formula & symmetry & system & functional & volume [Å³ per atom] & experiment \\
\hline
rhombohedral LaAlO$_{3}$ & - & P = 3 GPa & PET-OMAD-S (machine-learned potential) & 10.8 & LaAlO3 (R-3c) at ambient pressure: volume = 10.85 Å³/atom (diffraction) \\
orthorhombic Ba$_{2}$In$_{2}$O$_{5}$ & - & - & r²SCAN & 17.0 & volume = 16.97 Å³/atom (diffraction) \\
3C-GaP & - & - & MS2 & 20.7 & volume = 20.24 Å³/atom (diffraction) \\
rock-salt NaBr & - & - & PET-OMAD-S (machine-learned potential) & 26.1 & volume = 26.65 Å³/atom (305 K, diffraction) \\
TiCoCu$_{2}$ & P4mm & - & PET-OMat-S (machine-learned potential) & 12.6 & - \\
PSeBr & P2$_{1}$/c & - & r2SCAN+D4 & 28.5 & - \\
cubic BaF$_{2}$ & - & uniaxial strain ε = +3% along [110] & PBE & 20.1 & unstrained BaF2 (Fm-3m): volume = 19.86 Å³/atom (diffraction) \\
RbCuSe & Cmcm & - & HSE06 & 31.8 & - \\
Zr$_{3}$Fe$_{4}$Ge$_{4}$ & Immm & - & r²SCAN & 15.7 & - \\
perovskite KZnF3 & Pm-3m & - & PBEsol & 13.4 & volume = 13.29 Å³/atom (diffraction) \\
alpha-Sn & Fd-3m & - & GFN1-xTB (tight binding) & 34.4 & volume = 34.19 Å³/atom (diffraction) \\
In$_{2}$SiF$_{6}$ & P-3m1 & - & r2SCAN+rVV10 & 14.8 & - \\
TeS5 & C2 & - & r2SCAN+rVV10 & 25.9 & - \\
RbBiS$_{2}$ & P2$_{1}$/c & - & r2SCAN+rVV10 & 28.7 & - \\
Ti$_{2}$FeRe & P4/mmm & - & LDA & 13.3 & - \\
HgAuF4 & P-1 & - & r²SCAN & 16.1 & - \\